DFT results

With r2SCAN, we obtain for YPd5Ga2 in I4/mmm, No. 139 a unscreened plasma energy of free electrons of 3.89 eV, a least unscreened plasma energy over polarisations of 3.09 eV, a lowest plasmon of 11.94 eV, a sunlight absorbed by an opaque piece of 46 %, a daylight through a 10 nm film of 25 % and a width of hyperbolic range of 0.00 eV.
With r2SCAN + SOC, we obtain for conduction-band electrons in BaAu2Se2 in I41/amd, No. 141 a Seebeck coefficient at 300 K (doping 1e+18 per cm³) of -454 μV/K, a Seebeck coefficient at 300 K (doping 1e+19 per cm³) of -260 μV/K, a Seebeck coefficient at 300 K (doping 1e+20 per cm³) of -94 μV/K and a Seebeck coefficient at 300 K (doping 1e+21 per cm³) of -24 μV/K.
Calculations on ZnAl10O16 in R3m (at 600 K) with r2SCAN yield a lattice thermal conductivity of 9.8 W/(m K), an isotopically pure lattice thermal conductivity of 9.9 W/(m K), a lattice thermal conductivity in 100 nm grains of 7.0 W/(m K), a lattice thermal diffusivity of 2.5 mm²/s, an isochoric heat capacity of 3.94 MJ/(m³ K) and a heat capacity weighted anharmonic linewidth percent of frequency of 1.9.
Calculations on BaAgZn3 in Fmm2, No. 42 with r2SCAN yield a states at the Fermi level of 0.51 per eV per atom.
With r2SCAN, we obtain for Ca2Mg3CdNiS7 in R3m, No. 160 an energy of formation of -1.54 eV per atom.
With r2SCAN, we obtain for Cs3MnBr5 in I4/mcm, No. 140 a shear modulus of 7 GPa and a Young's modulus of 17 GPa.
Calculations on Nd2(HPO3)3·H2O in P21/c, No. 14 with HSE06 (remark: 4f levels left out) yield a theoretical least direct gap of 7.50 eV.
With r2SCAN+rVV10, we obtain for a film of cubic LaNi2(111) on CaF2-type NiSi2(111) a shortest distance across of 2.22 Å.
With r2SCAN, we obtain for Zn2SiO5 in Imm2, No. 44 (temperature: 600 K) a frequency below which heat is carried (50%) of 48 cm-1 and a frequency below which heat is carried (90%) of 99 cm-1.
Calculations on MgCl2·4H2O in Pbcn, No. 60 with r2SCAN+rVV10 yield a mean Bader charge (Mg) of 1.77 e, a mean Bader charge (O) of -1.29 e, a mean Bader charge (H) of 0.62 e and a mean Bader charge (Cl) of -0.78 e.
With PET-MAD-S 1.6 (machine-learned potential), we obtain for VW3Rh8 in C2/m, No. 12 a shear modulus (Hill average) of 94.88 GPa, a Young's modulus (Hill average) of 249.4 GPa, a highest zone-centre vibration of the computed cell of 238.9 cm⁻¹, an energy of mixing from WRh2 and VRh2 in the I4/mmm structure of 4.834 meV/atom, a Poisson's ratio (Hill average) of 0.315 and a longitudinal speed of sound in a polycrystal of 5.030 km/s.
Calculations on Ti2WC2 in R3m, No. 160 with r2SCAN yield a lattice constant a of 3.033 Å, a lattice constant c of 21.82 Å, a density of 8.698 g/cm³ and a mean distance to the nearest neighbour of 2.114 Å.
With HSEsol, we obtain for KIF2 in P63/mmc, No. 194 (+3% (10-10) biaxial strain, out-of-plane dimension fixed) a theoretical smallest direct gap of 2.931 eV, an energy relative to the unstrained cell of 5.604 meV/atom and a mean in-plane stress, positive in tension of 1.097 GPa.
Calculations on a film of orthorhombic BiTi8O7(010) on orthorhombic PbBr2(001) with r2SCAN+rVV10 (remark: this method failed a lab check: work of separation) yield a work of separation of 0.806 J/m².
With r2SCAN, we obtain for the (201) surface of Sc2Ni2Sn in P4/mbm (ending in Ni over Sc) a work function of 3.82 eV.
Calculations on Li3CaY12O12N4 in Im-3m with r2SCAN yield an energy of formation of -2.84 eV per atom.
Calculations on PaSiB in P-6m2 with r2SCAN yield a reflectance (450 nm) of 48 %, a reflectance (550 nm) of 47 %, a reflectance (633 nm) of 48 % and a reflectance (650 nm) of 49 %.
Calculations on Sr2Rh3Al in R-3m with r2SCAN yield a resistivity at 300 K of 26.7 μΩ cm.
Calculations on Ba3FeUS6 in R-3c, No. 167 with r2SCAN+rVV10 yield a field gradient Vzz (S) of 2.46 ×10²¹ V/m², a field gradient's asymmetry (S) of 0.58, a quadrupole coupling size (S) of 4.12 MHz and a highest NQR line (S) of 2.17 MHz.
Measurements on SrTiO3 (I4/mcm) at ambient pressure find an electron mass of 1.5 m_e (single crystal, quantum oscillations). With PBEsol, we obtain for tetragonal SrTiO3 in I4/mcm, No. 140 (pressure: 3 GPa) a mean electron mass of 0.58 electron masses.
With r2SCAN+rVV10, we obtain for MgZnSn2As4 in I-4, No. 82 a lattice thermal conductivity in its best direction at 300 K by the Boltzmann equation in r2SCAN of 12.48 W/(m K).
With r2SCAN, we obtain for HfZr2NiIr2Al3 in Amm2 an electrons per atom (filled shells, Hf 5d) of 3.0, a band centre from the Fermi level (filled shells, Hf 5d) of -2.95 eV, an electrons per atom (filled shells, Zr 4d) of 3.0, a band centre from the Fermi level (filled shells, Zr 4d) of -2.77 eV, an electrons per atom (filled shells, Ni 3d) of 8.9 and a band centre from the Fermi level (filled shells, Ni 3d) of -2.32 eV.
With r2SCAN+rVV10, we obtain for LiTlThSe3 in Cmcm, No. 63 a mean Bader basin volume (Li) of 3.6 Å³, a mean Bader basin volume (Tl) of 31.4 Å³, a mean Bader basin volume (Th) of 22.1 Å³ and a mean Bader basin volume (Se) of 36.5 Å³.
With r2SCAN+rVV10 with HSE06 band edges, we obtain for tetragonal CuInS2(110)/cubic GaP(110) (remark: this method missed its lab check) a conduction offset (film less substrate) of -1.11 eV.
Calculations on RhPSe in P213 with r2SCAN yield an electron density of states mass of 8.1 m_e, an effective density of conduction states at 300 K of 5.8e+20 per cm³, a distance to the next conduction band of 0.00 eV, a hole mass of 0.41 m_e, a hole density of states mass of 2.2 m_e and an effective density of valence states at 300 K of 8.5e+19 per cm³.
Calculations on KLi2Bi in Pmmn, No. 59 with rVV10 yield an energy of formation of -0.51 eV per atom.
With r2SCAN, we obtain for CeTh4O10 in R-3m an electron density of states mass of 16 m_e, an effective density of conduction states at 300 K of 1.6e+21 per cm³, a distance to the next conduction band of 0.01 eV, a hole mass of 1.5 m_e, a hole density of states mass of 7.0 m_e and an effective density of valence states at 300 K of 4.6e+20 per cm³.
Calculations on BaMg2AgAu in I4mm with r2SCAN yield a nearest neighbours (Mg–Au) of 2.78 Å, a nearest neighbours (Mg–Ag) of 2.86 Å and a nearest neighbours (Ba–Au) of 3.52 Å.
With r2SCAN+rVV10, we obtain for PtBi2Se in R-3m, No. 166 an interband ε2 (3 eV) of 14 and an interband ε2 (5 eV) of 3.9.
With r2SCAN+rVV10, we obtain for Cs3Sr2I2Cl5 in I4/mmm, No. 139 a field gradient Vzz (Sr) of 1.10 ×10²¹ V/m², a field gradient's asymmetry (Sr) of 0.00, a quadrupole coupling size (Sr) of 8.14 MHz, a highest NQR line (Sr) of 1.36 MHz, a field gradient Vzz (I) of 3.09 ×10²¹ V/m² and a field gradient's asymmetry (I) of 0.00.
Calculations on Cd3InCr8AsSe3S12 in P1, No. 1 with r2SCAN yield a shear modulus of 34 GPa and a Young's modulus of 89 GPa.
With r2SCAN, we obtain for CuAg5 in C2/m a states at the Fermi level of 0.27 per eV per atom.